wurtzite GaSb [P6_3mc], absolute temperature 600 K by r²SCAN+rVV10 -> lattice heat conductivity 12 W/m·K, isotopically pure lattice thermal conductivity 12 W/m·K, polycrystalline lattice thermal conductivity (100 nm grain size) 5.8 W/m·K, lattice thermal diffusivity 8.4 mm²/s, constant-volume heat capacity 1.44 MJ/(m³ K), heat-capacity-weighted anharmonic linewidth (% of frequency) 1.3
YCdCr2O8 [I-4m2] by r²SCAN+U -> average QTAIM atomic volume of Y 12.0 Å³, average QTAIM atomic volume of Cd 13.5 Å³, average QTAIM atomic volume of Cr 7.2 Å³, average QTAIM atomic volume of O 14.7 Å³
LaSe2 [P21/c], (001) surface, 12.6 Å film by r2SCAN -> computed band gap 1.45 eV [expt.: LaSe2 (P21/c): band gap 1.06 eV (film, optical transmission)]
CoMn(PO4)2 [P2_1/m] by r²SCAN+U -> Pugh's ratio B/G 1.39, v_l 5.89 km/s, shear-wave speed c_s 3.57 km/s, average speed of sound 3.95 km/s, θ_D 526 K, minimum lattice thermal conductivity 1.5 W/m·K
LaZrSb [I4/mmm] by r²SCAN+rVV10 -> electric field gradient V_zz at La -2.09 ×10²¹ V/m², La-site field-gradient asymmetry parameter 0.00, magnitude of C_Q(La) 10.4 MHz, highest NQR transition frequency for La 2.23 MHz, electric field gradient V_zz at Zr 1.05 ×10²¹ V/m², Zr-site field-gradient asymmetry parameter 0.91
Cu2TiF6 [P-31m] by r2SCAN (remark: doubtful) -> lowest ω_opt(Γ) (< 0 if imaginary) 55.31 cm⁻¹
TaNi6Sn [P4/mmm] by r2SCAN -> lowest ω_opt(Γ) (< 0 if imaginary) 116.5 cm⁻¹
Ba2TeS [R-3m], absolute temperature 300 K by r²SCAN+rVV10 -> frequency at 50% cumulative lattice thermal conductivity for 100 nm grains 53 cm⁻¹, frequency at 90% cumulative lattice thermal conductivity for 100 nm grains 92 cm⁻¹
Li4TiSnN4 [C2/m] by HSE06 -> computed band gap 2.48 eV
cubic CdS(110) deposited on tetragonal AlInAs2(112) [zincblende (110)], fit 2 by r²SCAN+rVV10 with dielectric-dependent hybrid r²SCAN band edges (remark: not checked against measurements) -> band offset VBM(CdS) − VBM(AlInAs2) -1.47 eV, band offset CBM(CdS) − CBM(AlInAs2) -0.46 eV
LaNiP [P6_3/mmc] by r2SCAN -> proportion of the positive part of the thermal expansion coefficient α at 300 K cancelled by phonons with Grüneisen parameter γ < 0, from the r2SCAN functional 0.00 %, orientationally averaged coefficient of linear thermal expansion α_L at 300 K from fully quasiharmonic r²SCAN calculations 10.8 ppm/K
Li3GdI6 [C2/m] by r2SCAN -> ρ 4.48 g/cm³, decomposition energy ΔE_d (compound minus competing phases) 28 meV atom⁻¹, E_coh 3.09 eV atom⁻¹
Sr2AgSbO6 [P2_1/c] by r²SCAN with spin–orbit coupling (remark: The undoped crystal's own electrons and holes change the coefficient by 10 μV/K or more up to 10¹⁸ per cm³ at 900 K, and the second set's often at heavier doping and lower temperature too. Those values hang on the gap, and on giving electrons and holes the same relaxation time. r2SCAN usually makes a gap too narrow) -> thermoelectric power of the undoped crystal at 900 K with density-of-states scattering -324 μV K⁻¹
Ta4FeP [P4/mcc] by r2SCAN -> Ta 5d electron count per atom (filled states) 4.1, occupied Ta 5d band centre relative to E_F -2.39 eV, Fe 3d electron count per atom (filled states) 6.8, occupied Fe 3d band centre relative to E_F -2.44 eV, P 3p electron count per atom (filled states) 3.5, occupied P 3p band centre relative to E_F -5.59 eV
KSrI3 [Cmcm] by r2SCAN (remark: without LO-TO splitting) -> maximum zone-center phonon frequency (no LO-TO splitting) 134 cm⁻¹
FePtBr6 [C2/c] by r²SCAN+U+rVV10 -> formation energy -0.55 eV atom⁻¹
V3C2 [P21/m] by r2SCAN -> volume-normalized absorption cross section of a small nanosphere in water (400–700 nm) 15 μm²/μm³, volume-normalized absorption cross section of a small nanosphere in water (700–1350 nm) 4.5 μm²/μm³
BaPtAu4 [Cmmm] by optB88-vdW -> V/N 22.0 Å^3/atom
ScCo2RuC [P4/mmm] by r2SCAN -> elastic modulus c11 346 GPa, elastic modulus c12 135 GPa, elastic modulus c13 103 GPa, elastic modulus c33 468 GPa, elastic modulus c44 102 GPa, elastic modulus c66 88.2 GPa
Li3Mn3O8 [Pmna] by r2SCAN -> V/N 9.4 Å^3/atom
FeRh6Al5 [Cmmm] by r2SCAN -> DOS at E_F 0.24 per eV per atom
Si2C3H6 [Fd-3m] by HSE06 -> V/N 16.8 Å^3/atom
CaIr2BP [I4mm] by PBEsol -> resistivity–mean free path product in the basal plane 18.56 10⁻¹⁶ Ω m², out-of-plane (c-axis) ρλ product 13.04 10⁻¹⁶ Ω m², Poisson's ratio from the Hill-averaged bulk and shear moduli 0.157, polycrystalline P-wave velocity 4.764 km/s, transverse elastic wave velocity in the polycrystal 3.039 km/s, elastic Debye temperature θ_D 408.3 K
TiMn2SiC2 [P6_3/mmc], double counting: fixed, bands: r2scan, kelvin: 600 by r²SCAN+DMFT at 600 K with a fixed double counting -> spectral weight on magnetic ions normalised to the total at the poorer edge of the DMFT energy gap, assigned 0 if there is no gap or a broad band sets it 0.00 %
K2HgSnSe4 [I-42m], Sn-119 Moessbauer spectrometry by r²SCAN+rVV10 -> chemical isomer shift of tin relative to SnO2 or CaSnO3 1.58 mm/s, quadrupole splitting ΔE_Q of Sn 0.18 mm/s, electric field gradient V_zz at Sn -2.20 ×10²¹ V/m², Sn-site field-gradient asymmetry parameter 0.00
ZrFeAl [Cmcm] by r2SCAN -> formation energy -0.40 eV atom⁻¹
CoNb2Se6 [C2/m] by r²SCAN+rVV10 -> electric field gradient V_zz at Co -5.66 ×10²¹ V/m², Co-site field-gradient asymmetry parameter 0.28, magnitude of C_Q(Co) 57.5 MHz, highest NQR transition frequency for Co 12.2 MHz, electric field gradient V_zz at Nb 2.53 ×10²¹ V/m², Nb-site field-gradient asymmetry parameter 0.22
Ni4Cu4Zn [I4/mmm] by r2SCAN -> orbital-resolved DOS at E_F for Ni 3d (eV⁻¹ per Ni atom) 0.86, orbital-resolved DOS at E_F for Cu 3d (eV⁻¹ per Cu atom) 0.13, orbital-resolved DOS at E_F for Zn 3d (eV⁻¹ per Zn atom) 0.009
C8H12MnN2O4S [Pmc2_1] by r²SCAN+rVV10 -> V/N 9.2 Å^3/atom
AgHg2PO4 [Pbam] by HSE06 -> computed minimum direct band gap 2.35 eV, computed band gap in the presence of spin-orbit coupling 2.37 eV, computed minimum direct band gap with spin-orbit coupling 2.37 eV
Cs2Zr(BO3)2 [R-3m] by r²SCAN+rVV10 -> effective mass of electrons 1.00 m_e
LaPTe [Pnma] by r²SCAN+rVV10 -> formation energy -1.43 eV atom⁻¹